Computed values

## NbFeSb (F-43m)
r2SCAN results
calculated band gap: 0.75 eV
measured: band gap 0.51 eV (at an unstated temperature, from high-temperature transport measurements)

## ZrW2 (Fd-3m), (110) biaxial strain, ε = +0.5%
PBEsol results
calculated band gap: 0.00 eV
measured: unstrained ZrW2 (Fd-3m): band gap 0 eV (a metal, no gap)

## LiGaO2 (I-42d)
r2SCANh results
calculated band gap: 4.88 eV
measured: LiGaO2 (orthorhombic, Pna21): band gap 5.6 eV

## Ba2ScPaO6 (C2/m)
r2SCAN results
calculated band gap: 3.79 eV